First-principles data

In experiments on NaNO2 (Imm2), the bulk modulus is 21.9 GPa (single crystal, X-ray diffraction in a diamond anvil cell). When ferroelectric sodium nitrite is calculated with rev-vdW-DF2, the bulk modulus is 28 GPa. When orthorhombic N1 O1 Te2 Y3 (Pnma) is calculated with r2SCAN, the electron mass (along b) is 0.29 m_e and the electron mass (along a) is 5.3 m_e. When hexagonal Ga1 Ni2 Sb1 (P-6m2) is calculated with PET-OMat-S (machine-learned potential), the volume is 16 Å³ per atom. We ran r2SCAN+rVV10 on monoclinic Cs2 Ge1 Se3 (C2/m) and found that its mean electron effective mass is 1.90 electron masses. We ran r2SCAN+rVV10 on rhombohedral As2 Ge1 S1 Te3 (R3m) (in the GeSb2STe3 lattice) and found that its mean distance to the nearest neighbour is 2.825 Å and its mean distance from the As site to its 6 nearest neighbours is 2.838 Å. When monoclinic Cd1 Pb1 Se4 Sn2 (C2/m) is calculated with MS-PBEl, the formation energy is -0.4 eV per atom. When YV6Sn4 (R-3m) is calculated with r2SCAN, the states at the Fermi level is 0.42 per eV per atom. In experiments on NbO (cubic, Pm-3m), the density is 7.3 g/cm³ (theoretical density). We ran r2SCAN on rhombohedral NbO (niobium monoxide) (R-3m) and found that its density is 8.325 g/cm³, its mean distance to the nearest neighbour is 2.269 Å, its lattice constant a is 2.815 Å, its lattice constant c is 9.495 Å and its mean distance from the Nb site to its 6 nearest neighbours is 2.269 Å. When cubic Mg2 Y1 Zn1 (F-43m) is calculated with r2SCAN, the colour CIELAB (L*) is 77, the colour CIELAB (a*) is 2, the colour CIELAB (b*) is -4 and the colour CIELAB (C*) is 4. We ran r2SCAN+rVV10 on monoclinic InTe (indium monotelluride) (C2/m) and found that its exfoliation energy is 18.0 meV/Å², its exfoliation energy is 121 meV/atom and its exfoliation energy without relaxing the layer is 24.5 meV/Å². We ran HSE06 on monoclinic Al1 Cu1 Mg1 Te3 (Cm) and found that its density is 4.646 g/cm³, its mean distance to the nearest neighbour is 2.631 Å, its lattice constant a is 14.50 Å, its lattice constant b is 4.355 Å, its lattice constant c is 6.232 Å and its β of the conventional cell is 115.3 °. When hexagonal Ni1 Y8 (P-62m) is calculated with r2SCAN, the log moment slope with log volume is 1.31 and the hydrostatic bulk modulus is 43.4 GPa. We ran r2SCAN on orthorhombic In1 Mg1 Pt2 (Pmm2) and found that its volume is 17 Å³ per atom. When tetragonal Al2 In3 N5 (I-4m2) is calculated with PET-OMat-S (machine-learned potential), the formation energy is -0.5 eV per atom. We ran r2SCAN on a (210) slab of cubic N1 O3 Ti4 (Pm-3m) (Ti2O2 termination above Ti2ON) and found that its work function is 3.1 eV. When a (010) slab of monoclinic Ag3 In2 O12 P3 (C2/c) (a half layer of Ag4O4 termination above 2 O) is calculated with r2SCAN, the calculated gap at face is 1.67 eV. When the point defect K_Ba in trigonal Ba5 O9 Pt2 (P321) (2d (1/3, 2/3, z) with z = 0.25) is calculated with r2SCAN with HSE06 band edges (remark: further charges may be stable), the zero phonon line (electron capture at charge 0) is 2.83 eV, the relaxation energy (electron capture at charge 0) is 0.65 eV, the mean phonon energy (electron capture at charge 0) is 60 meV, the lower bound on the Huang Rhys factor (electron capture at charge 0) is 10.8, the classical barrier to nonradiative capture (electron capture at charge 0) is 1.84 eV and the emission peak if radiative (electron capture at charge 0) is 2.19 eV. We ran r2SCAN on tetragonal Mg1 N4 Sc2 Zr1 (P4/mmm) (spin-orbit: if heavy) and found that its phonon-limited resistivity at 300 K along the best direction in r2SCAN, with any correction for spin-orbit coupling is 86.44 μΩ cm, its ratio of the highest to the lowest resistivity by direction in r2SCAN, with any correction for spin-orbit coupling is 7.16, its phonon-limited resistivity at 77 K by Ziman's formula in r2SCAN, with any correction for spin-orbit coupling is 6.43 μΩ cm, its rise of the phonon-limited resistivity with temperature at 300 K is 0.498 % per K, its Drude lifetime of the electrons at 300 K in r2SCAN, with any correction for spin-orbit coupling is 14.3 fs and its plasma energy in r2SCAN, with any correction for spin-orbit coupling is 1.68 eV. When triclinic C17H15FO3S (P-1) is calculated with r2SCAN+rVV10, the electron density of states mass is 10 m_e, the effective density of conduction states at 300 K is 8.4e+20 per cm³, the distance to the next conduction band is 0.00 eV, the hole mass is 9.8 m_e, the hole density of states mass is 7.2 m_e and the effective density of valence states at 300 K is 4.9e+20 per cm³. When PdCu2Au2Zn2 (C2/m) is calculated with r2SCAN, the states at Fermi level with spin-orbit coupling is 0.29 per eV per atom. When Cmcm Nb2B3(010) on Fm-3m BaF2(110) is calculated with r2SCAN+rVV10, the shortest distance across is 2.14 Å and the interface dipole is 3.14 eV. We ran r2SCAN on spinel mercury chromite and found that its bulk modulus is 181 GPa. We ran r2SCAN shifted to the HSE06 gap on skinnerite (Cu3SbS3) and found that its calculated onset above band gap is 0.31 eV, its onset of direct absorption at 10 per μm is 2.70 eV, its direct absorption at 589 nm is 1.2 per μm and its efficiency of an ideal solar cell 0.5 μm thick by direct absorption is 18.5 %. When hexagonal Ir1 Mg3 Rh2 Y3 (P-62m) is calculated with r2SCAN, the formation energy is -0.7 eV per atom.